| formula | symmetry | case | functional | remark | E_f [eV per atom] | measured |
|---|---|---|---|---|---|---|
| SrAcIn2 | #225 | - | r²SCAN | - | -0.6 | - |
| Mg2AgAu | P4/mmm | - | r²SCAN | - | -0.4 | - |
| NbPtAl | #216 | - | r2SCANh | - | -0.9 | - |
| MnFeNi4GaSi | #123 | m/n superlattice, m = 1, n = 1 | HSE | doubtful: it includes the strain energy of another functional's geometry | -0.4 | - |
| Zr2Ni2AlBi | #122 | - | r²SCAN | - | -0.6 | - |
| Ba2MgAu | #123 | - | BEEF-vdW | - | -0.4 | - |
| MgxZn1−xWO4 (x = 0.25) | #13 | substitutionally disordered alloy | r²SCAN | - | -2.3 | - |
| Pb2ZrO5 | #19 | - | r2SCAN+rVV10 | - | -2.1 | - |
| spinel ZnMn2O4 | - | - | r2SCAN+U | - | -2.0 | formation enthalpy -1337 kJ/mol (hetaerolite, 298.15 K) |
| Ra2MgTeO6 | #225 | - | r²SCAN | - | -2.4 | - |
| ordered Zr0.5Ti0.5Se1.75S0.25 | #8 | - | r2SCAN+rVV10 | - | -1.5 | - |
| MnFe14Al | #65 | - | r²SCAN | - | 0.0 | - |
| ordered Hf0.5Ti0.5NiSi | #160 | - | GAM | - | -0.5 | - |
| Ni3Au3Pd2 | #21 | - | optPBE-vdW | - | 0.1 | - |
| NbMoC | #43 | - | r²SCAN | - | -0.4 | - |
| Hf2IrCo3 | #166 | - | HSE | doubtful: the cells may be in different spin or electronic states, so their differences needn't come from the stated change | -0.5 | - |
| Cu4ZnSn | #216 | - | r²SCAN | - | 0.0 | - |
| PtPdSe3S | #2 | P-1 site ordering, fraction of unlike pairs = 42% | rev-vdW-DF2 | doubtful: it relaxed to a cell whose proportions differ from the given one's by over 8% | -0.3 | - |
| Tl2PbNpCl8 | #10 | - | r2SCAN+U | - | -1.6 | - |
| SnCd2ZnO4 | Imma | - | DFT-LDA | doubtful: it includes the strain energy of another functional's geometry | -1.1 | - |
| BaInSn6 | Amm2 | - | r²SCAN | - | -0.2 | - |
| PbCdSn2Sb4 | #82 | - | r²SCAN | - | 0.0 | - |
| Ni0.75Cu0.25WO4 | P2/c | random alloy | r2SCAN+U | - | -1.9 | - |
| D022 VPt3 | - | - | BLYP | - | -0.5 | formation enthalpy -0.284 eV/atom (direct synthesis calorimetry at 1473 K) |
| 1T-NiTe2 | #164 | - | r²SCAN | - | -0.2 | formation enthalpy -21 kcal/mol (298 K) |
| LaCrC2 | P63/mmc | - | r²SCAN | - | -0.1 | - |
| Hf3Fe2Ni | #139 | I4/mmm site ordering, fraction of unlike pairs = 67% | PET-OMat-S (machine-learned potential) | - | -0.4 | - |
| C17H9ClN2O2 | P-1 | - | r2SCAN+rVV10 | - | -0.1 | - |
| ordered Cd0.5Zn0.5Se0.75Te0.25 | #160 | - | HSE | - | -0.7 | - |
| Ta6AgPd3 | #38 | - | PET-OMAD-S (machine-learned potential) | - | -0.2 | - |
| Ta4CuC3 | #194 | - | r²SCAN | - | -0.5 | - |
| MgHfPtZn | #131 | - | r2SCAN+rVV10 | - | -0.6 | - |